Simulation summary

Sc2TiSiC (P4/mmm, #123) (in the unit cell of Sc2TiGaC) was studied in DFT-HSE06, where its lowest optical-branch frequency at the BZ center (negative for an imaginary mode) equals 99.41 cm^-1.
Within DFT-PBEsol, Mg2ZrRh4In (P4/mmm) is found to have a lowest optical-branch frequency at the BZ center (negative for an imaginary mode) of 111.0 cm^-1, an ab-plane electron-phonon resistivity at room temperature of 7.266 μΩ cm, a ρc (phonon-limited, 300 K) of 6.491 μΩ cm, a dimensionless electron–phonon coupling λel-ph of 0.093 and an electron mean free path (EMFP) at room temperature of 35.23 nm.
Pt2AgGa (P4/mmm, #123) was studied in DFT-HSE06, where its lowest optical-branch frequency at the BZ center (negative for an imaginary mode) equals 67.47 cm^-1.
Within HSE06+D3, BF2 (P2_1/c, #14) (P = 2 GPa) (remark: doubtful: it relaxed to a cell whose proportions differ from the given one's by over 8%) is found to have a lowest optical-branch frequency at the BZ center (negative for an imaginary mode) of 58.54 cm^-1.
InAl2P3 (P3m1, #156) (P = 1 GPa) was studied in DFT-PBEsol, where its lowest optical-branch frequency at the BZ center (negative for an imaginary mode) equals 60.63 cm^-1, its average κL at room temperature equals 29.78 W/(m K), its in-plane (⊥ c) lattice thermal conductivity at room temperature equals 35.57 W/(m K), its c-axis lattice thermal conductivity at room temperature equals 18.19 W/(m K) and its orientation-averaged phonon thermal conductivity at room temperature for isotopically pure material equals 29.84 W/(m K).
Within PET-OMAD-S (machine-learned potential), Sr3VPO8 (R3m, #160) is found to have a lowest optical-branch frequency at the BZ center (negative for an imaginary mode) of -50.68 cm^-1.
Within rVV10, hafnium diselenide (HfSe2) (R-3m, #166) (in the unit cell of TiSe2) is found to have a lowest optical-branch frequency at the BZ center (negative for an imaginary mode) of 96.47 cm^-1.
rhombohedral LaAlO3 (R-3c) was studied in DFT-r2SCAN, where its lowest optical-branch frequency at the BZ center (negative for an imaginary mode) equals 33.54 cm^-1, its average κL at room temperature equals 10.34 W/(m K), its in-plane (⊥ c) lattice thermal conductivity at room temperature equals 9.608 W/(m K), its c-axis lattice thermal conductivity at room temperature equals 11.79 W/(m K) and its orientation-averaged phonon thermal conductivity at room temperature for isotopically pure material equals 10.35 W/(m K). Measurements on it find a thermal conductivity of 11.5 W/(m K) (295 K, dc heated bar) and a thermal conductivity of 0.32 W/(cm K) (single crystal, substrate at superconducting YBCO bolometer operating temperature).